First-principles data

Compound & Theory & Spin moment of Cr [μB] & measured \\
\hline
mcconnellite (CuCrO$_2$) & SCAN & 2.38 & ordered moment 2.8 μB (single crystal, for Cr, 5 K, neutron diffraction) \\
spinel CdCr$_2$S$_4$ & rev-vdW-DF2 & 2.71 & ordered moment 3 μB (normal cubic spinel, single crystal, for Cr, 2 K, SQUID magnetometry) \\